Computed values

We ran r2SCAN on zinc diphosphide (Pna21) and found that its V/N is 20 Å^3/atom. In experiments on ZnP2 (P41212), the volume is 19.99 Å³/atom (diffraction).

We ran r2SCAN on the Tb-W-Ga compound Tb4WGa12 (Im-3m) and found that its V/N is 19 Å^3/atom.

When the Hf-Ta-Ag compound Hf5TaAg2 (P-4m2) (uniaxial strain ∥ [001]: +1.2%) is calculated with r2SCAN, the V/N is 20 Å^3/atom.

When YB6 (Pm-3m) is calculated with HISS, the V/N is 10 Å^3/atom.

We ran rev-vdW-DF2 on the hafnium zirconium platinum selenide HfZrPtSe6 (P3m1) ((0001) biaxial strain, ε = -0.5%) and found that its V/N is 24 Å^3/atom.

We ran HSE06 on the Lu-Ni-Ga-Al compound LuNi4Ga2Al (R-3m) and found that its V/N is 14 Å^3/atom.

We ran r2SCAN on TiMo5NiPt (Pmm2) and found that its V/N is 15 Å^3/atom.

When In3Al3AsN4Sb (Cm) is calculated with PBEsol, the V/N is 16 Å^3/atom.

When Mn2AmCmO6 (Pmn21) is calculated with r2SCAN+U, the V/N is 12 Å^3/atom.

When the Pd-Pt-Pb compound Pd2PtPb (P4/mmm) is calculated with r2SCAN, the V/N is 17 Å^3/atom.

When the beryllium zinc cadmium sulfide Be2ZnCdS4 (Pm) is calculated with PBEsol, the V/N is 18 Å^3/atom.

When RbBe2Br5 (C2) is calculated with r2SCAN+rVV10, the V/N is 28 Å^3/atom.

When Si2B2O7 (Pmn21) is calculated with r2SCAN, the V/N is 11 Å^3/atom.

We ran HSE06 on Ag2AlBO4 (I-4) and found that its V/N is 11 Å^3/atom.

When ScSeCl (Pmmn) is calculated with r2SCAN+rVV10, the V/N is 25 Å^3/atom.

When La5GaAl2 (I4/mcm) is calculated with r2SCAN, the V/N is 30 Å^3/atom.

We ran HSE06 on the copper tungsten oxide Cu2WO4 (P-1) and found that its V/N is 14 Å^3/atom. Measurements on Cu2WO4 (P1) find a volume of 12.58 Å³/atom (diffraction).

We ran r2SCAN+rVV10 on La6SbSe2S3 (C2/m) and found that its V/N is 28 Å^3/atom.

We ran r2SCAN on Ti4C3N (R-3m) and found that its V/N is 10 Å^3/atom.

When the zirconium tantalum nitride Zr4TaN4 (I4/m) is calculated with SOGGA, the V/N is 13 Å^3/atom.

We ran SevenNet-l3i5 (machine-learned potential) on the niobium molybdenum chromium carbide NbMoCr2C2 (Pm) and found that its V/N is 12 Å^3/atom.

We ran r2SCAN on a statistically disordered mixed crystal of ZnxMg1−xGeP2 (x = 0.75) (I-42d) and found that its V/N is 20 Å^3/atom.

We ran r2SCAN+U on the potassium copper oxide KCu3O4 (P4/mmm) and found that its V/N is 14 Å^3/atom.

We ran PET-OMAD-S (machine-learned potential) on the zirconium tantalum germanide Zr2Ta2Ge3 (C2/m) and found that its V/N is 18 Å^3/atom.